DFT results

Calculations on Sc$_2$RuPd [P4/mmm] with r²SCAN yield an E$_{hull}$ of 0.0 meV/atom, an energy of cohesion of 5.46 eV/atom, a total density of states (TDOS) at E$_F$ of 0.26 per eV per atom, a Sommerfeld constant without mass enhancement of 2.44 mJ/(mol K²) and a crystal density of 7.27 g/cm^3.

With r²SCAN, we obtain for TiCuAl$_2$ [P4/mmm] an E$_{hull}$ of 47 meV/atom, an energy of cohesion of 4.30 eV/atom, a total density of states (TDOS) at E$_F$ of 0.52 per eV per atom, a Sommerfeld constant without mass enhancement of 4.88 mJ/(mol K²) and a crystal density of 4.75 g/cm^3.

Calculations on ZrPdCu$_2$ [Cmcm] with r²SCAN yield an E$_{hull}$ of 55 meV/atom, an energy of cohesion of 4.77 eV/atom, a total density of states (TDOS) at E$_F$ of 0.44 per eV per atom, a Sommerfeld constant without mass enhancement of 4.12 mJ/(mol K²) and a crystal density of 9.13 g/cm^3.

With r²SCAN, we obtain for h-ZrRuP [P-62m] a heat capacity C$_v$ at 50 K of 14.7 J/(mol K), a heat capacity C$_v$ at 100 K of 38.4 J/(mol K), a heat capacity C$_v$ at 200 K of 60.6 J/(mol K), a heat capacity C$_v$ at 298 K of 67.5 J/(mol K), a heat capacity C$_v$ at 600 K of 72.9 J/(mol K) and a heat capacity C$_v$ at 1000 K of 74.1 J/(mol K).

With PBEsol+DMFT, we obtain for PtNi$_4$ [I4/m] a linear specific heat coefficient γ of 71.70 mJ/(mol K²).

Calculations on Y3Cu8Zn3 [Immm] with r²SCAN yield an E$_{hull}$ of 34 meV/atom, an energy of cohesion of 3.66 eV/atom, a total density of states (TDOS) at E$_F$ of 0.49 per eV per atom, a Sommerfeld constant without mass enhancement of 16.1 mJ/(mol K²) and a crystal density of 7.22 g/cm^3.

Calculations on CsCl-type IrGa [Pm-3m] with r²SCAN yield an E$_{hull}$ of 11 meV/atom, an energy of cohesion of 5.41 eV/atom, a total density of states (TDOS) at E$_F$ of 0.26 per eV per atom, a Sommerfeld constant without mass enhancement of 1.20 mJ/(mol K²), a crystal density of 15.69 g/cm^3 and a formation energy with SOC of -0.404 eV/atom. Experimentally, it has a formation enthalpy of -86.6 kJ/mol (by direct synthesis calorimetry).

With PBEsol+DMFT, we obtain for C15 NbCr$_2$ [Fd$\bar{3}$m] (+0.5% biaxial strain in the (001) plane) a linear specific heat coefficient γ of 11.007 mJ/(mol K²).

With r2SCAN+U, we obtain for Ba$_2$SrFeO$_6$ [Fm$\bar{3}$m] an E$_{hull}$ of 109 meV/atom, a total density of states (TDOS) at E$_F$ of 0.51 per eV per atom, a Sommerfeld constant without mass enhancement of 12.1 mJ/(mol K²) and a crystal density of 5.71 g/cm^3.

With r²SCAN, we obtain for YRuRhSn [F$\bar{4}$3m] an E$_{hull}$ of 76 meV/atom, an energy of cohesion of 5.42 eV/atom, a total density of states (TDOS) at E$_F$ of 0.11 per eV per atom, a Sommerfeld constant without mass enhancement of 1.00 mJ/(mol K²), a crystal density of 9.62 g/cm^3 and a formation energy with SOC of -0.634 eV/atom.

Calculations on Ni3PdIn4 [Im-3m] with PET-OMAD-S (machine-learned potential) yield an average linear thermal expansion coefficient at 300 K of 18.91 10⁻⁶/K, a mode-averaged Grüneisen parameter at T = 300 K of 2.796, a C$_p$ at 300 K of 202.56 J/(mol K) and an entropy (298.15 K) of 328.32 J/(mol K).

Calculations on LiZrSe2 [P-3m1] with r²SCAN yield an E$_{hull}$ of 15 meV/atom, an energy of cohesion of 4.63 eV/atom, a total density of states (TDOS) at E$_F$ of 0.40 per eV per atom, a Sommerfeld constant without mass enhancement of 3.76 mJ/(mol K²) and a crystal density of 5.26 g/cm^3.

Calculations on La8Ge5Bi [I-4] with r²SCAN yield an E$_{hull}$ of 11 meV/atom, an energy of cohesion of 4.79 eV/atom, a total density of states (TDOS) at E$_F$ of 0.62 per eV per atom, a Sommerfeld constant without mass enhancement of 20.4 mJ/(mol K²), a crystal density of 6.56 g/cm^3 and a formation energy with SOC of -0.992 eV/atom.

Calculations on SrNi$_2$Si$_2$N [I4/mmm] (+1% uniaxial strain along [100]) with PBEsol+DMFT yield a linear specific heat coefficient γ of 5.724 mJ/(mol K²).

Calculations on K$_2$ScV$_3$F$_{12}$ [R$\bar{3}$m] with r2SCAN+U yield an E$_{hull}$ of 35 meV/atom, a total density of states (TDOS) at E$_F$ of 0.14 per eV per atom, a Sommerfeld constant without mass enhancement of 5.9 mJ/(mol K²) and a crystal density of 2.87 g/cm^3.

With r²SCAN, we obtain for GaAl2Sb3 [C222] a min. optical phonon freq. at Γ (imag. as negative) of 59.97 cm⁻¹, an average linear thermal expansion coefficient at 300 K of 5.234 10⁻⁶/K, a mode-averaged Grüneisen parameter at T = 300 K of 0.663, a C$_p$ at 300 K of 138.72 J/(mol K) and an entropy (298.15 K) of 203.88 J/(mol K).